First-principles data

| Compound | Symmetry | Case | Functional | Remark | Net magnetic moment [μB per atom] | experiment |
|---|---|---|---|---|---|---|
| tetragonal rubidium tetraperoxotantalate | I-42m, #121 | - | HSE06 | - | 0.0 | - |
| PaPdGa4Sn | Pmm2 | - | r2SCAN | - | 0.0 | - |
| monoclinic O<sub>2</sub>PbTi | P2/c, #13 | - | r2SCAN+U+rVV10 | - | 0.0 | - |
| Cu12As4S13 | I-43m | - | r2SCAN | - | 0.1 | - |
| tetragonal Fe<sub>2</sub>Mg<sub>4</sub>Rh<sub>8</sub>ScZr | I4/mmm, #139 | - | PBEsol | - | 0.5 | - |
| hexagonal Cu<sub>3</sub>Mg<sub>2</sub>Zn | P6<sub>3</sub>/mmc, #194 | - | PBEsol | - | 0.0 | - |
| monoclinic Lu<sub>6</sub>NO<sub>17</sub>Sc<sub>5</sub>Si | Cm, #8 | - | r2SCAN0 | - | 0.0 | - |
| orthorhombic BiCrMg<sub>14</sub> | Amm2, #38 | - | r2SCAN | - | 0.0 | - |
| V3WIr6 | P21/m | - | r2SCAN | - | 0.0 | - |
| ilmenite-type nickel(II) titanate | - | - | optB88-vdW | not the ground state | 0.4 | saturation moment per atom 0.446 μB (in a saturating field, 1.5 K, pulsed-field magnetisation) |
| Mn2GeC | P63/mmc | - | PBEsol | - | 0.0 | - |
| NbMnTe4 | P2/m | - | N12 | - | 0.6 | - |
| Mg3MnO4 | Pmmm | -1.6% biaxial strain in the (010) plane | LDA | - | 0.0 | - |
| Sc2TiPt3 | Immm | - | r2SCAN | - | 0.0 | - |
| tetragonal IrO<sub>4</sub>V | I4<sub>1</sub>md, #109 | - | r2SCAN | - | 0.0 | - |
| LiCu(SO4)(OH) | P21/m | - | r2SCAN | - | 0.1 | - |